First-principles data

When LiPtIn₂ in Fm3̄m, cubic is calculated with LDA, the density of states N(E) averaged over approximately EF ± 0.2 eV is 0.246 states/eV per atom and the average band velocity magnitude at EF is 10.89 10⁵ m/s. When K₂UO₃(O₂) in Immm, orthorhombic is calculated with r2SCAN+rVV10, the mean atomic volume is 16.6 Å3/atom. When KBaLaI₆ in P312, trigonal is calculated with r2SCAN, the heat of formation is -1.82 eV/atom. When iron(II) tantalate (FeTa₂O₆) in Fddd, orthorhombic is calculated with PBE, the magnetic moment is 0.44 Bohr magnetons per atom. We ran r2SCAN on LiNb₂O₅ in Cmcm, orthorhombic and found that its lowest plasma energy Ep over electric-field directions is 0.25 eV, its α_sol (flat surface) is 64 %, its LSPR quality factor −ε′/ε″ (λ = 633 nm) is 0.00, its reflectivity R(λ = 633 nm) is 49 %, its visible light transmission (VLT) at 10 nm film thickness is 96 % and its difference in reflectivity between polarization directions at a wavelength of 633 nm is 58 points. We ran r2SCAN+rVV10 on lead(II) oxide (PbO) in P4/nmm, tetragonal and found that its heat of formation is -1.28 eV/atom. Experimentally, PbO (P4/nmm) has a formation enthalpy of -217.3 kJ/mol, or -1.126 eV/atom (litharge, 298 K). We ran HSE06@PBE on magnesium metagermanate (MgGeO₃) in Cm, monoclinic and found that its theoretical direct gap Eg,dir is 1.897 eV. Measurements on MgGeO3 (Pbca) find an optical gap of 5.68 eV (polycrystal, 295 K, diffuse reflectance). When LuN in Fm-3m is calculated with r2SCAN+rVV10, the ρ is 11.92 g/cc, the ΔE vs. competing phases is -755 meV atom⁻¹ and the atomization energy per atom is 6.85 eV/atom. Measurements on LuN (Fm-3m) find a density of 11.6 g/cm³.